Q: What unit-cell volume has been measured for K2W2O7 (P21/c, Z = 2, diffraction)?
A: 316 Å³.

Task: give the experimental result for K2BaMnV2O8 (P-3m1, Z = 1, 293 K, diffraction).
Answer: unit-cell volume 210.3 Å³

Task: give the experimental result for MoP (WC type, hexagonal, P-6m2, 2 atoms per cell).
Answer: unit-cell volume 28.98 Å³

Q: What unit-cell volume has been measured for TlSr2CaCu2O7 (P4/mmm, Z = 1)?
A: 174.6 Å³.

Task: give the experimental result for PdO (tetragonal, P42/mmc, Z = 2, powder, secondary phase in LaFe0.475Co0.475Pd0.05O3 catalyst, XRD Rietveld refinement).
Answer: unit-cell volume 49.34 Å³

Task: give the experimental result for KTlF4 (P31, Z = 6, X-ray diffraction).
Answer: unit-cell volume 566.6 Å³

Task: give the experimental result for EuAl4Si2Ir (P4/mmm, Z = 1, 295 K, diffraction).
Answer: unit-cell volume 145.4 Å³

Q: What unit-cell volume has been measured for KCrS2 (F5_1 type, R-3m, hexagonal axes, 12 atoms per cell)?
A: 240.6 Å³.